| Compound | Space group | expt. | Theory | Remark | Result |
|---|---|---|---|---|---|
| Ce$_2$Ni$_2$In | P4/mbm, tetragonal | - | DFT-r2SCAN | One compound that might be among its lowest competing phases, Ce11Ni4In9 (from the Materials Project, space group Cmmm, with 24 atoms in its primitive cell), went uncalculated, so the energy above the hull may be too low | distance to the convex hull 0.0 meV atom⁻¹ |
| Fr$_2$LiAsO$_4$ | Cmc2$_1$, orthorhombic | - | DFT-r2SCAN | - | distance to the convex hull 0.0 meV atom⁻¹; density ρ 6.19 g cm⁻³; formation enthalpy with spin-orbit coupling -1.894 eV atom⁻¹ |
| C$_{20}$H$_{26}$N$_4$NiO$_8$ | P$\bar{1}$, triclinic | - | r²SCAN+rVV10 | - | distance to the convex hull 228 meV atom⁻¹; cohesive energy E$_c$ 4.74 eV atom⁻¹; density ρ 1.64 g cm⁻³ |
| RbLi2MnCl6 | P1, no. 1 | - | r²SCAN+U+rVV10 | - | distance to the convex hull 79 meV atom⁻¹; density ρ 2.58 g cm⁻³ |
| RbLaS2 | R-3m | - | r²SCAN+rVV10 | - | distance to the convex hull 0.0 meV atom⁻¹; cohesive energy E$_c$ 4.99 eV atom⁻¹; density ρ 3.95 g cm⁻³ |
| Ta$_2$Rh$_2$GaSb | I$\bar{4}$2d, tetragonal | - | DFT-r2SCAN | - | distance to the convex hull 21 meV atom⁻¹; cohesive energy E$_c$ 5.92 eV atom⁻¹; density ρ 11.35 g cm⁻³; formation enthalpy with spin-orbit coupling -0.556 eV atom⁻¹ |
| Ag$_2$Ge$_3$Br$_8$ | C2/m, monoclinic | - | r²SCAN+rVV10 | - | distance to the convex hull 20 meV atom⁻¹; cohesive energy E$_c$ 2.84 eV atom⁻¹; density ρ 4.94 g cm⁻³ |
| Tl$_2$PuBr$_6$ | P$\bar{3}$1m, trigonal | - | r²SCAN+rVV10 | - | distance to the convex hull 54 meV atom⁻¹; cohesive energy E$_c$ 3.21 eV atom⁻¹; density ρ 5.45 g cm⁻³; formation enthalpy with spin-orbit coupling -1.267 eV atom⁻¹ |
| NbS$_2$Cl$_2$ | C2/m, monoclinic | density 3.45 g/cm³ (monoclinic, X-ray density) | r²SCAN+rVV10 | - | distance to the convex hull 0.0 meV atom⁻¹; cohesive energy E$_c$ 4.39 eV atom⁻¹; density ρ 3.50 g cm⁻³ |
| Hg$_2$BrF$_3$ | C2/m, monoclinic | - | r²SCAN+rVV10 | - | distance to the convex hull 15 meV atom⁻¹; cohesive energy E$_c$ 2.30 eV atom⁻¹; density ρ 8.40 g cm⁻³; formation enthalpy with spin-orbit coupling -1.349 eV atom⁻¹ |
| Fr$_2$MnF$_4$ | I4/mmm, tetragonal | - | r²SCAN+U | - | distance to the convex hull 0.0 meV atom⁻¹; density ρ 6.59 g cm⁻³; formation enthalpy with spin-orbit coupling -2.947 eV atom⁻¹ |
| La$_3$U$_2$O$_{10}$ | P1, triclinic | - | r²SCAN+U | - | distance to the convex hull 0.0 meV atom⁻¹; density ρ 8.23 g cm⁻³ |
| Sr$_2$BeGe$_2$O$_7$ | P$\bar{4}$2$_1$m, tetragonal | - | DFT-r2SCAN | - | distance to the convex hull 0.0 meV atom⁻¹; cohesive energy E$_c$ 5.53 eV atom⁻¹; density ρ 4.56 g cm⁻³ |
| CeCo2Br8 | C2/c | - | r²SCAN+U+rVV10 | - | distance to the convex hull 104 meV atom⁻¹; density ρ 4.32 g cm⁻³ |
| NaHCl$_2$ | R$\bar{3}$m, rhombohedral | - | DFT-r2SCAN | - | distance to the convex hull 28 meV atom⁻¹; cohesive energy E$_c$ 2.82 eV atom⁻¹; density ρ 1.73 g cm⁻³ |
| Ca2NiRuO6 | C2/m | - | DFT-r2SCAN | - | distance to the convex hull 31 meV atom⁻¹; cohesive energy E$_c$ 5.22 eV atom⁻¹; density ρ 5.07 g cm⁻³ |